Simulation summary

Crystal; Space group; Case; Theory; Remark; Result; expt.
octalithium plumbate (Li₈PbO₆); R3̄; Hᵢ center; DD-RSH-CAM; further charges may be stable; "(+/-) transition level above the valence band 4.56 eV; (+/-) transition level below the conduction band 1.29 eV"; -
MoOBr2; C2/m; +2.4% biaxial strain in the (100) plane; rev-vdW-DF2; -; "DOS within ~0.2 eV of EF 0.429 states/eV per atom; E_strained − E_unstrained 18.86 meV per atom; average in-plane stress (tensile positive) 5.620 GPa"; -
Sr₂PtAu; P2₁/m; -; r²SCAN; -; "λ at the reflectance dip 490 nm; reflectivity at the bottom of the spectral dip 36 %"; -
Ca₂SiO₄(100) grown on Ba₃As₁₄(010); -; -; r2SCAN+rVV10 with HSE06 band edges; -; "valence band lineup (Ca₂SiO₄ measured from Ba₃As₁₄) -3.18 eV; conduction band lineup (Ca₂SiO₄ measured from Ba₃As₁₄) 0.99 eV"; -
Y₃MnNi₈; R3m; -; r²SCAN; -; "maximum magnetic moment on an individual atom 4.11 μB; magnetisation μ0M 0.37 T; magnitude of the spin polarization at the Fermi level 47 %; FM stabilisation energy against the most favourable competing order 19 meV per magnetic atom"; -
BaLa₃Mg₄; Pmmm; -; r²SCAN; -; "reflectance at 450 nm 51 %; reflectance at 550 nm 56 %; reflectance at 633 nm 58 %; reflectance at 650 nm 58 %"; -
tantalum trisulfide (TaS₃); P2₁/m; -; r2SCAN+rVV10; -; "energy above hull (E_hull) 8 meV per atom; cohesive energy (E_coh) 5.35 eV per atom; theoretical density 6.14 g/cm³; E_form (SOC) -0.952 eV per atom"; TaS3 (monoclinic, P21/m): density 6.2 g/cm³ (X-ray diffraction)
ZrGa2-type TiAl₂; -; -; GGA-PBEsol; -; DOS within ~0.2 eV of EF 0.444 states/eV per atom; -
potassium cyanide (KCN); Cc; at p = 0.5 GPa; HSE; -; "calculated Eg^dir 7.082 eV; median optical excitation energy 11.72 eV"; -
Cs₂KUSe₄; P2/m; -; r2SCAN+rVV10; -; mean atomic volume 35.3 Å³ per atom; -
Cu₂MgTiS₄; I4̄2m; -; r²SCAN; -; "ab-plane hole mass 2.1 m_0; mh* along c 1.7 m_0"; -
KMo₃S₃; P6₃/m; -; r2SCAN+rVV10; -; "L* 67; CIELAB a* (+ red, − green) 0.00; colour coordinate b* -9; colour coordinate C* (CIELAB) 9"; -
ordered Cu₄Se₂.₅S₀.₅; F4̄3m; -; r²SCAN; -; enthalpy of formation -0.13 eV per atom; -
TiPt₂; Immm; (013) facet; r²SCAN; -; specific surface energy 1.98 J m⁻²; -
Ag₂HgSiTeS₃; Cm; -; r2SCAN and r2SCAN+rVV10; signs depend on the cell's orientation; "linear electrooptic coefficient r42 (electronic only) -0.88 pm/V; linear electrooptic coefficient r11 (electronic only) -3.90 pm/V; linear electrooptic coefficient r13 (electronic only) -2.35 pm/V; linear electrooptic coefficient r51 (electronic only) -2.65 pm/V; linear electrooptic coefficient r53 (electronic only) -2.23 pm/V; linear electrooptic coefficient r23 (electronic only) -0.88 pm/V"; -
Sc₃Ir₄Ga; Pmmm; -; r²SCAN; -; "mean Sc Bader volume 9.2 Å3; mean Ir Bader volume 21.9 Å3; mean Ga Bader volume 11.4 Å3"; -
Cs₂CdGe₃S₈; P2₁2₁2₁; -; HSE; -; "length of lattice vector a 7.558 Å; unit-cell edge length b 13.585 Å; c-axis length 17.248 Å"; a = 7.419, b = 12.51, c = 17.084 Å (293 K, diffraction, on the paper's own axes)
Co₂₃B₆; Fm3̄m; As_Co center (next to 3 B), 1/23 substitution; r²SCAN; -; "length of lattice vector a 10.43 Å; mean distance between the dopant and its 3 nearest neighbours 2.254 Å; relative variation of the volume per atom 1.892 %"; -
BaZrN₂; P4/nmm; -; r²SCAN; -; mean energy of the longitudinal polar phonons 49 meV; -
C₆H₂Br₂ClF; P2₁/c; -; r2SCAN+rVV10; -; "a-axis hole effective mass 1.8 m_0; out-of-plane hole effective mass (⊥ ab) 18 m_0"; -
K2Ir(NH3)Cl5; Pnma; -; HSE; -; calculated bandgap 3.55 eV; -
Pa₂GeSbH₂; P3̄m1; -; r²SCAN; -; "centre of gravity of the occupied Ge 4p states with respect to the top of the valence band -1.82 eV; Sb 5s orbital occupancy per atom 1.4; centre of gravity of the occupied Sb 5s states with respect to the top of the valence band -9.33 eV; Sb 5p orbital occupancy per atom 3.2; centre of gravity of the occupied Sb 5p states with respect to the top of the valence band -2.42 eV; H 1s orbital occupancy per atom 1.0"; -
Cu₂Mg₃Cl₈; C2/m; -; r2SCAN+rVV10; -; "effective mass of electrons in the layer plane 0.41 m_0; density of states effective mass for electrons 0.47 m_0; effective density of states at the conduction band edge at 300 K 8.1e+18 cm^-3; splitting between the lowest and second-lowest conduction bands 0.87 eV; effective mass of a hole (m*h) 9.7 m_0; effective mass of holes within the layers 6.9 m_0"; -
Sr3Cr2O8; C2; -; HSE; doubtful: it includes the strain energy of another functional's geometry; enthalpy of formation -2.43 eV per atom; -
RbK₂AuO₂; Pnnm; -; r2SCAN shifted to the HSE06 gap; -; "direct optical absorption onset E_onset at 1 μm⁻¹ 3.27 eV; calculated E_onset − Eg 0.08 eV; direct optical absorption onset E_onset at 10 μm⁻¹ 4.58 eV; optical absorption coefficient for vertical transitions at a wavelength of 589 nm 0.00 per μm; ideal solar cell efficiency for a 0.5 μm thick absorber with direct absorption only 2.4 %"; -
Ni2Pd5Cu; I4/mmm; -; r²SCAN; -; enthalpy of formation 0.05 eV per atom; -
Fm-3m GeTe(100) on R-3m SrNiF6(11-20); -; -; r2SCAN+rVV10 with HSE06 band edges; -; "valence band lineup (GeTe measured from SrNiF₆) 3.67 eV; conduction band lineup (GeTe measured from SrNiF₆) 0.119 eV"; -
Co(0001) bonded to Y₂O₃(110); -; -; r2SCAN+rVV10; this method failed a lab check: a work of adhesion's change between two substrates; "interfacial work of separation 1.30 J m⁻²; adhesion work (no more than twice the surface energy of the metal) 1.30 J m⁻²; wetting angle 119 °"; -
Ba₂IrO₄; P4/mmm; -; r²SCAN; -; "antiferromagnetic ordering temperature 51 K; magnetic transition temperature (MFA) 99 K; paramagnetic Curie–Weiss temperature -112 K; energy width of the spin-wave spectrum 18 meV; highest magnon speed 10 km s⁻¹; lowest magnon velocity 5.1 km s⁻¹"; Ba2IrO4 (I4/mmm): Néel temperature 243 K (by resonant magnetic x-ray scattering, on a single crystal)
Pr2Co2I; P63/mmc; -; r2SCAN+rVV10; 4f moments left out; "d ln M/d ln V 0.63; bulk modulus (K) 58.5 GPa"; -
Sn₂GeSe₃; P3m1; -; r2SCAN+rVV10; -; "density of states effective mass for electrons 0.85 m_0; effective density of states at the conduction band edge at 300 K 2e+19 cm^-3; splitting between the lowest and second-lowest conduction bands 0.83 eV; effective mass of a hole (m*h) 0.20 m_0; hole density-of-states effective mass 0.93 m_0; hole effective density of states (Nv) at 300 K 2.2e+19 cm^-3"; -
CoRuZnSn; F4̄3m; -; r²SCAN; -; absolute value of the spin moment μS at the Co site (SOC included) 1.21 μB; -